cubic perovskite KNiF3 was studied in r²SCAN, where its G-modulus equals 46 GPa and its Young's modulus equals 116 GPa. As measured, it has a shear modulus of 45.6 GPa (VRH average of elastic constants of Rousseau et al.).
PdSiS3 (space group C2/m, no. 12) was studied in r2SCAN+rVV10, where its G-modulus equals 13 GPa and its Young's modulus equals 34 GPa.
Within PBEsol, GdFe2 (space group Fd-3m) is found to have a G-modulus of 40 GPa and a Young's modulus of 107 GPa.
Within r²SCAN, YGeTe (space group P4/nmm, no. 129) is found to have a G-modulus of 37 GPa and a Young's modulus of 92 GPa.
Within r2SCAN+rVV10, Sc3TiPd4Sb4 (space group P-43m) is found to have a G-modulus of 47 GPa and a Young's modulus of 125 GPa.
TcCl3 (space group R-3m, no. 166) was studied in r2SCAN+rVV10, where its G-modulus equals 8.2 GPa, its Young's modulus equals 21.0 GPa, its Poisson's ratio equals 0.27, its D_calc equals 3.39 g/cm^3, its bulk modulus −V(∂P/∂V) equals 11.8 GPa and its A^U equals 2.7.
PaCo2Sn (space group Fm-3m, no. 225) was studied in r²SCAN, where its G-modulus equals 67 GPa and its Young's modulus equals 173 GPa.
C4H14CuK2N6O8 (space group P21/c, no. 14) was studied in r2SCAN+rVV10, where its G-modulus equals 8.5 GPa, its Young's modulus equals 22.5 GPa, its Poisson's ratio equals 0.32, its D_calc equals 2.08 g/cm^3, its bulk modulus −V(∂P/∂V) equals 20.2 GPa and its A^U equals 1.1.